{"formula": "BaCa2Y6O12", "sg": "P-6", "case": "at 300 K", "xc": "DFT (r2SCAN)", "median group speed of heat-carrying modes in the direction of poorest heat conduction [km s⁻¹]": 2.5, "median phonon lifetime (heat-carrying modes, minimum-κ direction) [ps]": 13}
{"formula": "chalcopyrite copper gallium telluride", "case": "-0.75% uniaxial deformation along [001]", "xc": "hybrid DFT (HSE06)", "wavenumber of the lowest-lying optical phonon at the Brillouin zone centre (negative if imaginary) [cm-1]": 57.27}
{"formula": "V2Mn", "sg": "I4/mmm", "case": "under biaxial strain of -0.5% in the (110) plane", "xc": "HISS", "mean atomic volume [A^3/atom]": 11.8}
{"formula": "Hf2N2Po", "sg": "C2/c", "case": "(100) surface", "xc": "DFT (r2SCAN)", "γ_surf [J m-2]": 0.48}
{"formula": "argon", "sg": "Pm-3n", "xc": "vdW-DF2", "calculated band gap [eV]": 7.94, "measured": "Ar (Fm-3m): band gap = 14.2 eV (exciton series limit in absorption and reflection)"}
{"formula": "defect chalcopyrite ZnGa2Se4", "sg": "I-4", "case": "neutral Ga vacancy, site 2c at 0 0.5 0.25, Ga-rich", "xc": "DFT (r2SCAN)", "formation energy before relaxation [eV]": 4.75, "change in net magnetisation [μ_B]": 1}
{"formula": "tetragonal barium molybdate", "xc": "DFT (r2SCAN)", "bulk modulus B [GPa]": 63, "measured": "bulk modulus = 56 GPa (scheelite, high-pressure synchrotron powder X-ray diffraction)"}
{"formula": "amorphous Si68P26Y6 oxide", "xc": "DFT (r2SCAN)", "remark": "a learned potential made the glass", "zero-frequency dielectric constant": 4.541}
{"formula": "SrFeIrO5", "sg": "P-1", "xc": "r2SCAN+U", "phonon free energy at 50 K [meV/atom]": 64, "phonon free energy at 100 K [meV/atom]": 62, "phonon free energy at 200 K [meV/atom]": 52, "phonon free energy at 298 K [meV/atom]": 35, "phonon free energy at 600 K [meV/atom]": -55, "phonon free energy at 1000 K [meV/atom]": -231}
{"formula": "ordered Hf0.5Ti0.5As", "sg": "P-3m1", "xc": "DFT (r2SCAN)", "R at λ = 450 nm [%]": 41, "R at λ = 550 nm [%]": 39, "R at λ = 633 nm [%]": 42, "R at λ = 650 nm [%]": 43}
{"formula": "Sc6AsTe3S2", "sg": "C2/m", "xc": "DFT (r2SCAN)", "electric field gradient Vzz at As [×10²¹ V/m²]": -0.36, "quadrupole asymmetry parameter for arsenic": 0.21, "modulus of the arsenic nuclear quadrupole coupling e²Qq/h [MHz]": 2.72, "max. NQR freq. (As) [MHz]": 1.37, "electric field gradient Vzz at S [×10²¹ V/m²]": -0.88, "quadrupole asymmetry parameter for sulfur": 0.03}
{"formula": "BeSiN2(010) (Pna2_1)/CaO(100) (Fm-3m) interface", "xc": "r2SCAN+rVV10", "work per unit area to separate the interface into two free surfaces [J m-2]": 2.45, "shortest interatomic distance across the interface [Å]": 1.76, "dipole potential step across the interface [eV]": 3.86}